First-principles data

PET-MAD-S 1.6 (machine-learned potential) gives As1 Cu3 Te4 (I4̄2m, tetragonal) a volume per atom of 26.6 Å^3/atom. r2SCANh gives hexagonal CdSe a volume per atom of 28.7 Å^3/atom. As measured, it has a volume of 28.05 Å³/atom (diffraction).